Simulation summary

Q: What does HSE06 give for triclinic CaMg(HAsO4)2·2H2O in P-1, triclinic?
A: The calculated bandgap is 6.16 eV.

Task: estimate the r2SCAN+U+rVV10 result for ZnFe2Cl8 in C2/m.
Answer: calculated bandgap 1.79 eV

Q: What does PBEsol give for CdZn2In2O6 in R3m (at 10 GPa)?
A: The calculated bandgap is 0.44 eV.

Q: What does PBEsol+DMFT give for triclinic F4 Mo1 N2 in P-1, triclinic (under 1 GPa)?
A: The calculated bandgap is 1.18 eV.

Q: What does CAM-B3LYP give for YNiSb in F-43m (on the r2SCAN structure)?
A: The calculated bandgap is 2.53 eV.

Q: What does HSE06 give for monoclinic Ni1 O6 Si1 Y2 in P21/c, monoclinic?
A: The calculated bandgap is 5.39 eV.

Task: estimate the HSE06 result for orthorhombic Cu1 S2 Te1 Tl1 Zr1 in Cmcm, orthorhombic.
Answer: calculated bandgap 0.09 eV

Task: estimate the DD-RSH-CAM result for monoclinic Pr2 S8 Si2 Sr1 in Cc, monoclinic (remark: 4f levels left out).
Answer: calculated bandgap 4.35 eV

Q: What does vdW-DF-C09 give for monoclinic Br1 I2 in C2, monoclinic (+1% strain applied along the [010] axis)?
A: The calculated bandgap is 0.78 eV.

Q: What does HSE06 give for cubic Ca2ScBiO6 (calcium scandium bismuth oxide) in Fm-3m, cubic?
A: The calculated bandgap is 4.18 eV.

Task: estimate the HSE06 result for orthorhombic CdTiO3 in Pnma, orthorhombic.
Answer: calculated bandgap 3.70 eV
Measurements on it find a band gap of 2.8 eV (powder, diffuse reflectance).

Task: estimate the r2SCAN result for Na9O2Br3 in P-3m1.
Answer: calculated bandgap 0.79 eV

Task: estimate the AM05 result for rhombohedral W-Nb compound WNb in R-3m, rhombohedral.
Answer: calculated bandgap 0.00 eV

Task: estimate the HSE06 result for PbHg2BeTe4 in R3m.
Answer: calculated bandgap 0.71 eV

Task: estimate the SCAN result for cubic Sc-Zr-Ru compound ScZrRu2 in Fm-3m, cubic.
Answer: calculated bandgap 0.00 eV

Task: estimate the r2SCAN result for monoclinic UMoO6 (uranium molybdenum oxide) in P21/c, monoclinic.
Answer: calculated bandgap 2.60 eV

Task: estimate the HSE06 result for triclinic C28H34N8O4Se2 in P-1, triclinic.
Answer: calculated bandgap 3.13 eV

Q: What does HSE06 give for hexagonal Cl4 H2 La1 Pr1 in P-6m2, hexagonal (remark: 4f levels left out)?
A: The calculated bandgap is 5.42 eV.

Task: estimate the HSE06 result for monoclinic Cd1 Mg1 Se2 Te1 Zn1 in Cm, monoclinic.
Answer: calculated bandgap 1.54 eV

Task: estimate the TASK result for the (010) surface of Al2O3 in C2/c (5.7 Å film).
Answer: calculated bandgap 5.86 eV
Measurements on bulk Al2O3 (R-3c) find a band gap of 9.0 eV.

Task: estimate the r2SCAN result for triclinic CaAg2WS4 (calcium silver tungsten sulfide) in P-1, triclinic.
Answer: calculated bandgap 0.89 eV

Task: estimate the r2SCAN result for orthorhombic Ca3PtN (calcium platinum nitride) in Pnma, orthorhombic.
Answer: calculated bandgap 0.00 eV

Task: estimate the HSE06 result for monoclinic Li2PdBr4 (lithium palladium bromide) in C2/m, monoclinic.
Answer: calculated bandgap 1.84 eV

Q: What does r2SCAN give for Sr2Zn3Al in P-6m2?
A: The calculated bandgap is 0.00 eV.

Q: What does r2SCAN give for orthorhombic Ta-Co-Al compound Ta2Co3Al in Cmmm, orthorhombic?
A: The calculated bandgap is 0.00 eV.

Q: What does HSE06 give for Nb2GaC MAX phase in P63/mmc (+2.4% uniaxial strain along [11-20])?
A: The calculated bandgap is 0.00 eV.

Task: estimate the HSE06 result for monoclinic Al3 Mg1 Na1 O12 Si2 Ti1 in C2, monoclinic.
Answer: calculated bandgap 5.37 eV

Task: estimate the r2SCAN result for tetragonal Ru2AlGe (ruthenium aluminum germanide) in P4/mmm, tetragonal.
Answer: calculated bandgap 0.00 eV

Task: estimate the HSE06 result for CuGa5O8 in F-43m.
Answer: calculated bandgap 0.34 eV

Q: What does r2SCAN+U+rVV10 give for CuClF in Pmmn?
A: The calculated bandgap is 1.86 eV.

Q: What does HSE06 give for rhombohedral Cs2 Na1 Pt3 Rh1 Te6 in R-3m, rhombohedral?
A: The calculated bandgap is 1.25 eV.

Q: What does PBEsol give for Mg6MnO8 in Fm-3m (+0.5% uniaxial strain along [001])?
A: The calculated bandgap is 2.21 eV.